First-principles data

r2SCAN meta-GGA run on Pd3SbP [P21/c] finished: volume = 17.2 Å³/atom
r2SCAN+rVV10 run on orthorhombic PbBr2 finished: volume = 30.2 Å³/atom [experiment: volume 30.34 Å³/atom (diffraction)]
r2SCAN meta-GGA run on RbCaC2O6 [C2/c] finished: volume = 14.4 Å³/atom
rev-vdW-DF2 run on PbSb2O6-type CaSb2O6 finished: volume = 13.5 Å³/atom [experiment: volume 13.27 Å³/atom (294 K, diffraction)]
DFT-LDA run on TaP [I4_1md], uniaxial strain ε = -1% along [001] finished: volume = 15.1 Å³/atom
r2SCAN+rVV10 run on CuBSe2 [P-4m2] finished: volume = 16.8 Å³/atom
r2SCAN+rVV10 run on CdBi4Se7 [P-3m1] finished: volume = 28.0 Å³/atom
r2SCAN meta-GGA run on AgPdSr2N [P4/mmm] finished: volume = 22.5 Å³/atom
r2SCAN meta-GGA run on Nb2BiO6F [Imma] finished: volume = 14.3 Å³/atom
r2SCAN+U run on Mn2BiLaO6 [Pmc2_1] finished: volume = 12.3 Å³/atom
r2SCAN meta-GGA run on Zn2Ge3O8 [C2/m] finished: volume = 10.3 Å³/atom [experiment: Zn2Ge3O8 (P4332): volume 10.65 Å³/atom (diffraction)]
r2SCAN meta-GGA run on Ga7Zn5 [C2/m] finished: volume = 16.2 Å³/atom
r2SCAN meta-GGA run on Ga2AuSc2 [P4/mbm] finished: volume = 18.5 Å³/atom
HSE06 hybrid DFT run on Cd4MgSeS4 [I-4] finished: volume = 25.5 Å³/atom
DFT-LDA run on Mg3CdSSeTe2 [Cm], at 4 GPa finished: volume = 26.5 Å³/atom
DFT (PBEsol) run on SnCdAs2 [Ama2], (001) in-plane biaxial strain of +1.5% finished: volume = 28.4 Å³/atom